DFT results

Calculations on a (100)-oriented V3Ga2MgO8 surface [No. 12] (top layer Ga, then V2O4, from the bulk band edges) with HSE06 hybrid DFT yield a surface ionisation energy of 4.78 eV. Calculations on the (011) surface of BaAgScSe2S [Cmcm] (ending in Ag over SeS, from the bulk band edges) with r2SCAN meta-GGA yield a surface ionisation energy of 5.02 eV. With r2SCAN meta-GGA, we obtain for the (001) surface of Sr2Cu2ZnO2S2 [I4/mmm] (ending in half a plane of Cu over S, from the bulk band edges) a surface ionisation energy of 4.15 eV. Calculations on the (100) surface of YOF [Pnma] (ending in F over Y, from the bulk band edges) with HSE06 hybrid DFT yield a surface ionisation energy of 6.37 eV. Calculations on the (010) surface of Na2PtSe2 [Cmc21] (ending in Se over Na, from the bulk band edges) with HSE06 hybrid DFT yield a surface ionisation energy of 4.80 eV. With r2SCAN meta-GGA, we obtain for a (14-50)-oriented SnBaF6 surface [No. 148] (top layer F (out of BaSnF2), then a half-occupied layer of F, a half-occupied layer of F, BaSnF (out of BaSnF2) and 2 F, from the bulk band edges) a surface ionisation energy of 10.01 eV. With HSE06 hybrid DFT, we obtain for a (10-10)-oriented gamma-MnS surface [No. 186] (top layer MnS, then MnS, from the bulk band edges) a surface ionisation energy of 6.87 eV. Calculations on the (11-20) surface of RbLiGeF6 [P312] (10.4 Å film) with r2SCAN meta-GGA yield a surface ionisation energy of 7.19 eV. Calculations on a (010)-oriented Pb4S3Se surface [No. 11] (8.4 Å film) with r2SCAN meta-GGA yield a surface ionisation energy of 4.78 eV. Calculations on a (0001)-oriented HfPdF6 surface [No. 148] (top layer a half-occupied layer of Pd, then 3 F, from the bulk band edges) with r2SCAN meta-GGA yield a surface ionisation energy of 8.30 eV. Calculations on the (100) surface of ZnO2 [Pa-3] with r2SCAN meta-GGA yield a surface ionisation energy of 5.38 eV. Calculations on a sheet of Ga3InSe4 [No. 10] (2 layers) with DFT-LDA yield a surface ionisation energy of 5.73 eV. Calculations on Ge_Si in a sheet of ScSiSe3 (1 in 8) with DFT-LDA yield an ionisation energy of 6.30 eV. With HSE06 hybrid DFT, we obtain for a (11-2)-oriented Sr2CaB2O6 surface [No. 12] (top layer O, then SrO, from the bulk band edges) a surface ionisation energy of 5.70 eV. Calculations on a (010)-oriented NbBiBa2O6 surface [No. 12] (9.0 Å film) with DFT-LDA yield a surface ionisation energy of 4.30 eV. With HSE06 hybrid DFT, we obtain for the (010) surface of AgSCN [C2/c] (ending in S over C, from the bulk band edges) a surface ionisation energy of 6.61 eV. With r2SCAN+rVV10, we obtain for a (510)-oriented Al5AsP4 surface [No. 36] a surface ionisation energy of 5.84 eV. With r2SCAN+rVV10, we obtain for a (103)-oriented Cu2BaTe2 surface [No. 139] a surface ionisation energy of 3.95 eV. With r2SCAN meta-GGA, we obtain for the (010) surface of ZnBe2S3 [Imm2] a surface ionisation energy of 6.62 eV. Calculations on a sheet of AlGaSeS (two layers, turned 180°, Se over S) with r2SCAN-L (remark: doubtful) yield an ionisation energy of 5.08 eV. Calculations on a (100)-oriented SrS2C2N2 surface [No. 15] (top layer S, then C, from the bulk band edges) with r2SCAN meta-GGA yield a surface ionisation energy of 6.87 eV. Calculations on a (100)-oriented BaOHI surface [No. 62] (top layer I, then O, from the bulk band edges) with r2SCAN+rVV10 yield a surface ionisation energy of 6.87 eV. With HSE06 hybrid DFT, we obtain for a (001)-oriented Bi2TeO6 surface [No. 64] (top layer a half-occupied layer of O, then O, from the bulk band edges) a surface ionisation energy of 7.81 eV. Calculations on the (100) surface of Tl2AlF5 [Cmcm] (ending in half a plane of Tl over F, from the bulk band edges) with r2SCAN meta-GGA yield a surface ionisation energy of 6.28 eV. Calculations on a (110)-oriented NbAlSrO5 surface [No. 15] (top layer Al, then O, from the bulk band edges) with r2SCAN meta-GGA yield a surface ionisation energy of 8.67 eV. With HSE06 hybrid DFT, we obtain for a (101)-oriented CuBaSeF surface [No. 129] (top layer Se, then CuF, from the bulk band edges) a surface ionisation energy of 4.45 eV. In the lab, CuBaSeF (P4/nmm) shows a surface ionisation energy of 5.17 eV (film, XPS/UPS). Calculations on a (11-20)-oriented BiTlLiCs surface [No. 160] (4.9 Å film) with HSE12 yield a surface ionisation energy of 3.66 eV. With HSE06 hybrid DFT, we obtain for a (010)-oriented Cs2SiAs2 surface [No. 72] (top layer Cs, then As, from the bulk band edges) a surface ionisation energy of 2.31 eV. Calculations on a (001)-oriented Nb2SrO4 surface [No. 57] with r2SCAN meta-GGA yield a surface ionisation energy of 2.44 eV. With r2SCAN+U, we obtain for the (110) surface of NiSO4 [Cmcm] (ending in half a plane of Ni over O, from the bulk band edges) a surface ionisation energy of 7.55 eV. With r2SCAN meta-GGA, we obtain for the (010) surface of MgHg2Te3 [Imm2] (13.8 Å film) a surface ionisation energy of 5.54 eV. Calculations on a (001)-oriented MnHP2O7 surface [No. 14] (top layer Mn, then HO4, from the bulk band edges) with HSE06 hybrid DFT yield a surface ionisation energy of 9.02 eV.